Computed values

monolayer MoTe2 on VS2
functional: r2SCAN+rVV10
work of separation without relaxation: 0.343 J/m^2
interface distance d: 3.44 Å
WF of the contact: 5.68 eV
vacuum-level shift ΔE_vac upon sheet adsorption: -0.659 eV

antiperovskite Yb₃PbO
functional: r2SCAN
5d-projected local density of states at the Fermi level per eV per ytterbium atom: 0.046
4f-projected local density of states at the Fermi level per eV per ytterbium atom: 0.42
6s-projected local density of states at the Fermi level per eV per lead atom: 0.002
6p-projected local density of states at the Fermi level per eV per lead atom: 0.019
2p-projected local density of states at the Fermi level per eV per oxygen atom: 0.010

BiGaZrO5 (C2/c)
functional: r2SCAN + SOC
SOC-corrected r2SCAN band gap: 2.07 eV

Fm-3m Rh(110) on R-3m NaInSe2(10-14)
functional: r2SCAN+rVV10
remark: this method failed a lab check: work of separation
work of separation: 2.12 J/m^2

wurtz-stannite MgCu₂SiSe₄, +3% (010) biaxial strain
functional: PBEsol
electron effective mass m*: 0.11 m₀

MgCu₄Al (F-43m)
functional: r2SCAN
wavelength at the reflectance minimum: 750 nm
reflectance at the dip minimum: 55 %

Sr2GdRuO6 (C2/m)
functional: r2SCAN
O 2p orbital occupancy per atom: 5.0
normalized first moment of the occupied O 2p projected density of states about the VBM: -2.53 eV

C₃₂H₂₄N₂O₂ (P-1)
functional: r2SCAN+rVV10
hole effective mass along [011]: 1.3 m₀
hole effective mass at 2° from the normal to the bc plane: 3.0 m₀

Li₃InH₆ (P2₁/c)
functional: r2SCAN
energy above the hull (EAH): 125 meV per atom
cohesive energy of the solid: 2.27 eV per atom
D_calc: 2.47 g/cm3

Ni₂Pt₆Ga (P4₂/mnm)
functional: r2SCAN
dNN(Pt–Ga): 2.58 Å
dNN(Ni–Pt): 2.65 Å

uranium dodecaboride (Fm-3m)
functional: r2SCAN
shortest B–B distance: 1.69 Å
dNN(U–B): 2.77 Å

BaAu2SnS4 (C2221)
functional: r2SCAN+rVV10
remark: without LO-TO splitting
highest optical phonon frequency at Γ: 352 cm-1

MgAl₂SiAs₄ (Cmcm)
functional: G₀W₀@r2SCAN (with r2SCAN's spin-orbit coupling added)
calculated direct QP gap (G₀W₀+SOC): 2.48 eV
calculated G0W0+SOC direct–fundamental gap difference: 0.28 eV

barium diazenide (C2/c)
functional: r2SCAN
stiffness coefficient c44: 52.3 GPa
stiffness coefficient c55: 38.6 GPa
stiffness coefficient c66: 36.3 GPa
stiffness coefficient c15: -15.4 GPa
stiffness coefficient c25: 21.3 GPa
stiffness coefficient c35: 1.5 GPa

La₂RuIn (Amm2)
functional: r2SCAN
wavelength at the reflectance minimum: 740 nm
reflectance at the dip minimum: 54 %

amorphous hafnium zirconium oxynitride (Hf₀.₅₄Zr₀.₄₆O₀.₈N₀.₈)
functional: r2SCAN+rVV10
remark: a learned potential made the glass
material density: 8.06 g/cm3

distrontium stannate (Cmce), at a pressure of 10 GPa
functional: HSE06
remark: without LO-TO splitting
highest optical phonon frequency at Γ: 860 cm-1

Ca₂Au₃Ga₄Al (P-4m2)
functional: r2SCAN
remark: metallic, and in good metals electrons carry most of the heat
B/G: 3.18
P-wave velocity VP: 3.79 km s⁻¹
transverse elastic wave velocity vt: 1.78 km s⁻¹
average speed of sound: 2.01 km s⁻¹
Debye temp.: 220 K
minimum lattice contribution to the thermal conductivity: 0.56 W m⁻¹ K⁻¹

AgAlTe2 (I-42d)
functional: r2SCAN
remark: without LO-TO splitting
highest optical phonon frequency at Γ: 314 cm-1

Sc4Sb2AsTe (P2/m)
functional: r2SCAN
principal EFG component Vzz at the As site: -0.51 ×10²¹ V/m²
(Vxx − Vyy)/Vzz at the As site: 0.03
modulus of the arsenic nuclear quadrupole coupling e²Qq/h: 3.81 MHz
highest-frequency As NQR line: 1.91 MHz
principal EFG component Vzz at the Te site: -2.29 ×10²¹ V/m²
(Vxx − Vyy)/Vzz at the Te site: 0.37

quaternary Heusler MnCoNiSn (F-43m), +1% (001) biaxial strain
functional: HISS
magnetic moment: 1.54 Bohr magnetons per atom
measured: unstrained MnCoNiSn (F-43m): saturation moment per atom = 1.2 μB (5 K, magnetisation isotherm to 50 kOe)

RbBa₂NpS₅ (Immm), 237Np Mössbauer spectrum
functional: r2SCAN+rVV10
δIS (Np, rel. to NpAl₂): -23 mm/s

HfPd₉In₂ (P4/mmm)
functional: r2SCAN
density of states at the Fermi energy: 0.45 per eV per atom

2H Cu₃Al martensite
functional: r2SCAN
ρ(300 K): 4.4 μΩ-cm

Rb₃SiF₇ (P4/mbm)
functional: r2SCAN
strongest infrared line wavenumber: 714 cm-1
absolute infrared intensity of the most intense band: 1124 km/mol
total intensity of the IR-active modes: 2580 km/mol
highest polar LO phonon frequency: 783 cm-1

TlHgGaF₆ (P312), thallium-on-mercury antisite
functional: HSE06
(1+/1−) transition level above the valence band: 1.92 eV
(1+/1−) transition level below the conduction band: 1.97 eV

YZr₅N₆ (C2/m)
functional: r2SCAN
bulk modulus K: 246 GPa

CuAl2-type Zr₂Ni
functional: r2SCAN, from the optical spectrum
conduction-electron plasma energy: 3.07 eV

Ni7Pd2As2 (P-1)
functional: r2SCAN
plasma energy: 2.53 eV
vF,rms: 2.10 ×10⁵ m/s
electrical resistivity times electron MFP: 17.5 ×10⁻¹⁶ Ω m²
minimum plasma frequency: 2.02 eV
highest plasma frequency ωp in any direction: 2.83 eV
resistivity–mean free path product along the best axis: 14.0 ×10⁻¹⁶ Ω m²

ordered Mg₀.₅Cd₀.₅Se (R3m), absolute temperature 300 K
functional: r2SCAN+rVV10
frequency at which the normalised accumulated lattice thermal conductivity for 100 nm crystallites reaches 50%: 56 cm-1
frequency at which the normalised accumulated lattice thermal conductivity for 100 nm crystallites reaches 90%: 106 cm-1

CaLa₃Fe₄O₁₂ (Pm)
functional: HSE06
largest unsigned sphere-projected magnetic moment among iron sites: 3.86 μB

Nd₃SbO₇ (Cmcm)
functional: r2SCAN
E_form: -3.11 eV per atom